Computed values

Task: estimate the PET-OMAD-S (machine-learned potential) result for tetragonal GaMg2AgSe4 (space group I-42m, #121).
Answer: lowest optical phonon frequency at Γ (imaginary shown as negative) 45.43 cm⁻¹, average linear CTE at room temperature 6.189 10⁻⁶/K, average Grüneisen parameter at room temperature 0.610, Cp(300 K) 188.00 J/(mol K) and entropy (298.15 K) 298.48 J/(mol K)

Q: What does PBEsol+DMFT give for hexagonal Al3NiPt2Hf3 (space group P-62m, #189)?
A: The Sommerfeld coefficient γ is 4.905 mJ/(mol K²).

Task: estimate the PBEsol+DMFT result for Re3Fe2Co3 (space group Pm).
Answer: Sommerfeld coefficient γ 61.688 mJ/(mol K²)

Task: estimate the PBEsol+DMFT result for rhombohedral CuIrMg2O6 (space group R3, #146).
Answer: Sommerfeld coefficient γ 25.04 mJ/(mol K²)

Q: What does r²SCAN+rVV10 give for monoclinic U2K3CsTe6 (space group C2/m, #12)?
A: The distance to the convex hull is 9 meV per atom, the cohesive energy is 3.77 eV/atom, the density of states at the Fermi level is 0.18 per eV per atom, the band value of the electronic specific heat coefficient is 5.0 mJ/(mol K²), the mass per unit volume is 5.27 g cm⁻³ and the formation enthalpy with spin-orbit coupling is -1.243 eV/atom.

Task: estimate the DFT (r2SCAN) result for monoclinic Nb4Zr2C3As3 (space group C2/c, #15).
Answer: distance to the convex hull 9 meV per atom, cohesive energy 6.61 eV/atom, density of states at the Fermi level 0.25 per eV per atom, band value of the electronic specific heat coefficient 7.0 mJ/(mol K²) and mass per unit volume 7.53 g cm⁻³

Q: What does DFT (r2SCAN) give for monoclinic Co3Zr4Ge (space group Pm, #6)?
A: The distance to the convex hull is 122 meV per atom, the cohesive energy is 5.47 eV/atom, the density of states at the Fermi level is 0.58 per eV per atom, the band value of the electronic specific heat coefficient is 10.96 mJ/(mol K²) and the mass per unit volume is 7.44 g cm⁻³.

Q: What does DFT (r2SCAN) give for CoGa2S4 (space group I-42m)?
A: The 50 K vibrational entropy is 16.8 J/(mol K), the 100 K vibrational entropy is 56.7 J/(mol K), the 200 K vibrational entropy is 133.0 J/(mol K), the 298 K vibrational entropy is 191.1 J/(mol K), the 600 K vibrational entropy is 305.9 J/(mol K) and the 1000 K vibrational entropy is 393.4 J/(mol K).

Task: estimate the PBEsol+DMFT result for trigonal Ir2RuSi2 (0001) (space group P-3m1, #164) (10.2 Å film).
Answer: Sommerfeld coefficient γ 7.615 mJ/(mol K²)

Task: estimate the r²SCAN+U result for Pu3O5N (space group C2/c).
Answer: distance to the convex hull 90 meV per atom, density of states at the Fermi level 0.03 per eV per atom, band value of the electronic specific heat coefficient 0.63 mJ/(mol K²), mass per unit volume 11.69 g cm⁻³ and DOS at EF with SOC 0.016 per eV per atom

Q: What does DFT (r2SCAN) give for hexagonal GaNbZrC (space group P-6m2, #187)?
A: The distance to the convex hull is 34 meV per atom, the cohesive energy is 6.36 eV/atom, the density of states at the Fermi level is 0.33 per eV per atom, the band value of the electronic specific heat coefficient is 3.08 mJ/(mol K²) and the mass per unit volume is 7.09 g cm⁻³.

Task: estimate the DFT (r2SCAN) result for Ba2PtZrO6 (space group Fm-3m).
Answer: 50 K vibrational entropy 16 J/(mol K), 100 K vibrational entropy 62 J/(mol K), 200 K vibrational entropy 155 J/(mol K), 298 K vibrational entropy 229 J/(mol K), 600 K vibrational entropy 383 J/(mol K) and 1000 K vibrational entropy 506 J/(mol K)

Task: estimate the DFT (r2SCAN) result for orthorhombic SnPd4 (space group Fdd2, #43).
Answer: distance to the convex hull 57 meV per atom, cohesive energy 4.29 eV/atom, density of states at the Fermi level 0.45 per eV per atom, band value of the electronic specific heat coefficient 5.25 mJ/(mol K²), mass per unit volume 11.29 g cm⁻³ and formation enthalpy with spin-orbit coupling -0.350 eV/atom

Q: What does PBEsol+DMFT give for orthorhombic ZnNiPtHf (space group Imm2, #44)?
A: The Sommerfeld coefficient γ is 6.204 mJ/(mol K²).

Q: What does DFT (PBEsol) give for orthorhombic TiSi2C3 (space group Pmm2, #25)?
A: The lowest optical phonon frequency at Γ (imaginary shown as negative) is 126.8 cm⁻¹, the average linear CTE at room temperature is 2.102 10⁻⁶/K, the average Grüneisen parameter at room temperature is 0.547, the Cp(300 K) is 92.82 J/(mol K) and the entropy (298.15 K) is 71.46 J/(mol K).

Q: What does DFT (PBEsol) give for TiFeCoGa (space group F-43m)?
A: The lowest optical phonon frequency at Γ (imaginary shown as negative) is 246.6 cm⁻¹, the average linear CTE at room temperature is 8.451 10⁻⁶/K, the average Grüneisen parameter at room temperature is 1.714, the Cp(300 K) is 91.48 J/(mol K) and the entropy (298.15 K) is 98.52 J/(mol K).

Task: estimate the DFT (r2SCAN) result for orthorhombic Ni5Sc6Ge (space group Cmmm, #65).
Answer: distance to the convex hull 57 meV per atom, cohesive energy 4.79 eV/atom, density of states at the Fermi level 0.68 per eV per atom, band value of the electronic specific heat coefficient 19.1 mJ/(mol K²) and mass per unit volume 5.46 g cm⁻³

Q: What does DFT (r2SCAN) give for Ni0.6Hf0.31Ta0.09 glass (remark: a learned potential made the glass; some cells are partly ordered)?
A: The density of states at the Fermi level is 0.71 per eV per atom and the noninteracting Sommerfeld coefficient is 2.0 ×10⁻⁴ k_B/K per atom.

Experimentally, ZnP2O6 (C2/c) has a volume of 11.31 Å³/atom (diffraction). Experimentally, ZnP2O6 (amorphous) has a density of 2.88 g/cm³ (melt-quenched glass).
Q: What does DFT (r2SCAN) give for α-ZnP2O6?
A: The V(300 K) is 11.49 A^3/atom, the density ρ at room temperature is 3.59 g cm⁻³, the static bulk modulus is 84 GPa, the bulk modulus at 0 K is 80 GPa, the bulk modulus at room temperature is 77 GPa and the Cp at room temperature is 143.1 J/(mol K).

In experiments on NbC0.5 (alloy, orthorhombic), the Sommerfeld coefficient is 0.839 mJ/(mol K²).
Task: estimate the PBEsol+DMFT result for trigonal Nb2C (space group P-3m1, #164).
Answer: Sommerfeld coefficient γ 2.898 mJ/(mol K²)

Q: What does DFT (r2SCAN) give for Li4Al3Ge3O12I (space group P-43n)?
A: The CV at 50 K is 62 J/(mol K), the CV at 100 K is 156 J/(mol K), the CV at 200 K is 308 J/(mol K), the CV at 298 K is 402 J/(mol K), the CV at 600 K is 515 J/(mol K) and the CV at 1000 K is 550 J/(mol K).

Q: What does DFT (r2SCAN) give for tetragonal Zr5SiSb2 (space group I4/mcm, #140)?
A: The distance to the convex hull is 0.0 meV per atom, the cohesive energy is 5.64 eV/atom, the density of states at the Fermi level is 0.58 per eV per atom, the band value of the electronic specific heat coefficient is 10.96 mJ/(mol K²), the mass per unit volume is 7.20 g cm⁻³ and the formation enthalpy with spin-orbit coupling is -0.864 eV/atom.

Task: estimate the DFT (r2SCAN) result for cubic CuSbSn (space group F-43m, #216).
Answer: lowest optical phonon frequency at Γ (imaginary shown as negative) 73.93 cm⁻¹, Cp(300 K) 76.68 J/(mol K) and entropy (298.15 K) 143.67 J/(mol K)

Q: What does DFT (r2SCAN) give for BaCaRu2Ge2 (space group P4mm)?
A: The distance to the convex hull is 21 meV per atom, the cohesive energy is 4.61 eV/atom, the density of states at the Fermi level is 0.43 per eV per atom, the band value of the electronic specific heat coefficient is 6.00 mJ/(mol K²) and the mass per unit volume is 6.15 g cm⁻³.

Q: What does PBEsol+DMFT give for Ba2FePbC6 (space group P4/mmm)?
A: The Sommerfeld coefficient γ is 26.05 mJ/(mol K²).

Task: estimate the DFT (r2SCAN) result for monoclinic Mg3CaGe2 (space group C2/m, #12).
Answer: distance to the convex hull 101 meV per atom, cohesive energy 2.90 eV/atom, density of states at the Fermi level 0.28 per eV per atom, band value of the electronic specific heat coefficient 4.02 mJ/(mol K²) and mass per unit volume 3.22 g cm⁻³

Experiment gives U2SbN2 (I4/mmm) a density of 11.116 g/cm³ ((Na0.25Bi0.75)2O2Cl type, X-ray density).
Q: What does DFT (r2SCAN) give for tetragonal U2SbN2 (space group I4/mmm, #139)?
A: The distance to the convex hull is 0.0 meV per atom, the cohesive energy is 6.10 eV/atom, the density of states at the Fermi level is 0.47 per eV per atom, the band value of the electronic specific heat coefficient is 5.50 mJ/(mol K²), the mass per unit volume is 11.04 g cm⁻³ and the formation enthalpy with spin-orbit coupling is -1.544 eV/atom.

When TaTe2 (R-3m) is measured, the density is 9.4 g/cm³ (rhombohedral).
Task: estimate the r²SCAN+rVV10 result for TaTe2 (space group R-3m).
Answer: distance to the convex hull 41 meV per atom, cohesive energy 4.84 eV/atom, density of states at the Fermi level 0.63 per eV per atom, band value of the electronic specific heat coefficient 4.47 mJ/(mol K²), mass per unit volume 8.75 g cm⁻³ and formation enthalpy with spin-orbit coupling -0.381 eV/atom

Q: What does DFT (r2SCAN) give for tetragonal Rh5Ge7 (space group I4mm, #107)?
A: The distance to the convex hull is 69 meV per atom, the cohesive energy is 4.93 eV/atom, the density of states at the Fermi level is 0.44 per eV per atom, the band value of the electronic specific heat coefficient is 12.5 mJ/(mol K²) and the mass per unit volume is 8.74 g cm⁻³.

Measurements on NbC (Fm-3m) find a Sommerfeld coefficient of 2.6 mJ/(mol K²) (low-temperature specific heat).
Q: What does PBEsol with the coupling to phonons give for rock-salt NbC?
A: The electronic heat capacity coefficient γel is 3.02 mJ/(mol K²).

Q: What does r²SCAN+rVV10 give for monoclinic BiSbAs (space group C2/m, #12)?
A: The distance to the convex hull is 37 meV per atom, the cohesive energy is 2.79 eV/atom, the density of states at the Fermi level is 0.11 per eV per atom, the band value of the electronic specific heat coefficient is 0.78 mJ/(mol K²), the mass per unit volume is 7.59 g cm⁻³ and the formation enthalpy with spin-orbit coupling is 0.025 eV/atom.

Task: estimate the DFT (r2SCAN) result for FeCoNi (space group I4mm).
Answer: distance to the convex hull 120 meV per atom, cohesive energy 4.72 eV/atom, density of states at the Fermi level 0.58 per eV per atom, band value of the electronic specific heat coefficient 4.11 mJ/(mol K²) and mass per unit volume 8.66 g cm⁻³